Simulation summary

Within DFT-r2SCAN, TlCdSm (P6_3/mmc) is found to have a Tl 6p electron count per atom (filled states) of 2.8 and an occupied Tl 6p band center relative to the Fermi level of -1.97 eV.
w-BN was studied in DFT-r2SCAN, where its rms atomic displacement of boron per Cartesian direction at 0 K equals 0.044 angstrom and its rms atomic displacement of nitrogen per Cartesian direction at 0 K equals 0.040 angstrom.
Within r2SCAN + spin-orbit coupling, electrons in CaMg2Sb2 (P-3m1) (remark: The undoped crystal's own electrons and holes change the coefficient by 10 μV/K or more up to 10¹⁸ per cm³ at 900 K, and the second set's often at heavier doping and lower temperature too. Those values hang on the gap, and on giving electrons and holes the same relaxation time. r2SCAN usually makes a gap too narrow. HSE06 gives these bands a gap of 1.14 eV) is found to have a thermopower at 300 K for a doping level of 1e+18 cm⁻³ of -508 μV/K, a thermopower at 300 K for a doping level of 1e+19 cm⁻³ of -312 μV/K, a thermopower at 300 K for a doping level of 1e+20 cm⁻³ of -137 μV/K and a thermopower at 300 K for a doping level of 1e+21 cm⁻³ of -37 μV/K.
Co2Fe7 (P-3m1) was studied in PBEsol+DMFT at 600 K with a fixed double counting, paramagnetic, where its DMFT spectral gap in the paramagnetic state equals 0.0 eV, its largest equal-time local moment along one axis in DMFT equals 2.52 μB and its long-time local moment from DMFT equals 2.12 μB.
Within DFT-r2SCAN, the XPS Pd 3d signal of Pd3NiSi4 (P2_1/m) (reference: palladium, in space group 225) is found to have a core-level binding energy referenced to the Fermi level of 337.69 eV, a chemical shift of the core level of 2.61 eV, an initial-state component of the XPS chemical shift of 1.93 eV and a core-level shift due to final-state effects of 0.68 eV.
Valence-band holes in rhombohedral MoS2 was studied in HSE06 + spin-orbit coupling, where its thermopower at 300 K for a doping level of 1e+18 cm⁻³ equals 446 μV/K, its thermopower at 300 K for a doping level of 1e+19 cm⁻³ equals 253 μV/K, its thermopower at 300 K for a doping level of 1e+20 cm⁻³ equals 92 μV/K and its thermopower at 300 K for a doping level of 1e+21 cm⁻³ equals 24 μV/K.
Within DFT-r2SCAN, CoNdGe (P4/nmm) is found to have an atomic volume of 20.1 Å3/atom. When it is measured, the volume is 19.38 Å³/atom (diffraction).
Within DFT-r2SCAN, Hf3Mn2Ru (Cmmm) is found to have a N(E_F) with SOC of 0.52 per eV per atom and a cohesion energy calculated with SO coupling of 5.41 eV/atom.
Electrons in Ba2MgGe2O7 (P-421m) was studied in HSE06 + spin-orbit coupling, where its thermopower at 900 K for a doping level of 1e+18 cm⁻³ equals -524 μV/K, its thermopower at 900 K for a doping level of 1e+19 cm⁻³ equals -327 μV/K and its thermopower at 900 K for a doping level of 1e+20 cm⁻³ equals -148 μV/K.
Within DFT-r2SCAN, NiMo5V6 (Immm) is found to have a CIELAB lightness L* of 83, a CIELAB a* of 2, a color parameter b* of 3 and a metric chroma C*_ab of 4.
Within DFT-r2SCAN, Zn3Sc2Ge (Fmmm) is found to have an E_f of -0.52 eV/atom.
Within HSE06 + spin-orbit coupling, n-type carriers in ZnCaSrAs2 (Cmc2_1) is found to have a peak thermoelectric power factor per relaxation time at 300 K of 4.1 ×10¹⁰ W/(m K² s), a peak thermoelectric power factor per relaxation time at 600 K of 12 ×10¹⁰ W/(m K² s) and a peak thermoelectric power factor per relaxation time at 900 K of 22 ×10¹⁰ W/(m K² s).
Bi5Rh6La3 (Pmmn) was studied in DFT-r2SCAN, where its E_f equals -0.61 eV/atom.
PdAg2Au6 (C2/m) was studied in DFT-r2SCAN, where its principal EFG component V_zz at the Ag site equals -2.69 ×10²¹ V/m² and its EFG asymmetry parameter η at the Ag site equals 0.72.
AuCuLaCa (F-43m) was studied in DFT-r2SCAN, where its incompressibility equals 60 GPa.
VCaSi2O7 (C2) was studied in r2SCAN+U, where its energy above hull (E_hull) equals 56 meV atom⁻¹ and its ρ equals 3.49 g/cm3.
AlGaHgTe2Se2 (C2) was studied in r2SCAN+rVV10 shifted to the HSE06 gap, where its calculated absorption onset relative to the band gap equals 0.27 eV, its direct absorption onset at α = 10 μm⁻¹ equals 2.57 eV, its direct optical absorption coefficient α at λ = 589 nm equals 3.8 per μm and its ideal solar conversion efficiency of a 0.5 micron thick PV cell without phonon-assisted absorption equals 23.8 %.
Within r2SCAN+rVV10, P42/mnm RuO2(100) on Pm-3m SrZrO3(100) is found to have a d_min (film–substrate) of 2.01 angstrom and an interfacial dipole of 1.62 eV.
Pu2ScTl3S6 (C2/m) was studied in r2SCAN+rVV10, where its energy above hull (E_hull) equals 9 meV atom⁻¹, its cohesive energy (E_coh) equals 4.63 eV/atom, its ρ equals 7.25 g/cm3 and its formation energy E_f calculated with spin–orbit coupling (SOC) equals -1.490 eV/atom.
V4Cs2O9 (P4_2/m) was studied in r2SCAN+U, where its phonon cutoff frequency equals 1022 1/cm, its DOS-weighted average phonon frequency ω_av equals 364 1/cm, its first-moment Debye temperature equals 698 K, its largest phonon band gap equals 181 1/cm, its E_ZPE equals 67.7 meV atom⁻¹ and its specific isochoric heat capacity c_v at T = 298 K equals 0.459 kJ/(kg K).
amorphous Si44Ge16Se26Te14 was studied in r2SCAN+rVV10 (remark: a learned potential made the glass; this method failed its lab check; its conductivities tend to be low), where its κ_AF(300 K) equals 0.203 W m-1 K-1 and its coefficient of thermal diffusivity at 300 K equals 0.146 mm²/s.
Within DD-r2SCANH with spin-orbit coupling, La3Sb5O12 (I-43m) is found to have a calculated band gap of 5.09 eV.
Within DFT-r2SCAN, GeSi2N4 (Fd-3m) is found to have an E_f of -0.81 eV/atom.
GeO2(10-10) [P3_121] grown on SeO2(100) [P4_2/mbc] was studied in r2SCAN+rVV10 with HSE06 band edges, where its valence band offset (GeO2 relative to SeO2) equals -1.54 eV and its conduction band offset (GeO2 relative to SeO2) equals -1.13 eV.
Within r2SCAN+rVV10, ZrSbSe4 (C2/m) is found to have a bare conduction-electron plasma energy E_p of 2.68 eV, a smallest principal Drude plasma energy ħω_p of 1.04 eV, a lowest plasmon energy of 8.52 eV, an onset of interband transitions of 0.46 eV, a solar absorptance at zero transmittance of 67 % and a fraction of daylight transmitted by a 10-nm-thick film of 56 %.
Within HSE12, AuPd2 (I4/mmm) is found to have a calculated band gap of 0.00 eV.
Rb2KCoF6 (C2/m) was studied in r2SCAN+U and HSE06 (remark: has imaginary modes), where its highest polar LO phonon frequency equals 554 1/cm.
Within DFT-r2SCAN, VZr2S2Se4 (P3m1) is found to have a D(E) averaged from about 0.2 eV below to about 0.2 eV above E_F of 0.257 states/eV per atom, a spin polarisation in the vicinity of the Fermi level of 76.11 % and a maximum spin magnetic moment on a single atom of 1.436 μB.
Within r2SCAN+U, CoCa2BaF8 (P2/m) is found to have a closest Co–F contact distance of 2.12 angstrom, a closest Ca–F contact distance of 2.30 angstrom and a closest Ba–F contact distance of 2.52 angstrom.
Within DFT-r2SCAN, Ni8O7 (P-3m1) is found to have a largest atomic magnetic moment of 1.57 μB, a saturation magnetic polarisation J_s of 0.00 T and an energy of the lowest non-ferromagnetic order relative to the ferromagnetic state of -186 meV per magnetic atom.
the (100) AlMn4Zr surface (F-43m) (top layer half a layer of Al, then 2 Mn) was studied in DFT-r2SCAN, where its surface energy σ equals 1.95 J/m².
Within r2SCAN+rVV10, Bi2Se3 (P2_1/m) (T/K = 300) is found to have a κ_L of 0.90 W m-1 K-1, a κ_L (isotopically pure) of 0.91 W m-1 K-1, a phonon thermal conductivity κ_ph in grains of size 100 nm of 0.71 W m-1 K-1, a lattice thermal diffusivity of 0.68 mm²/s, an isochoric heat capacity per unit volume of 1.32 MJ/(m³ K) and a heat-capacity-weighted anharmonic linewidth (% of frequency) of 5.7. Experimentally, Bi2Se3 (R-3m) has a thermal conductivity of 2.4 W/(m K) (298 K).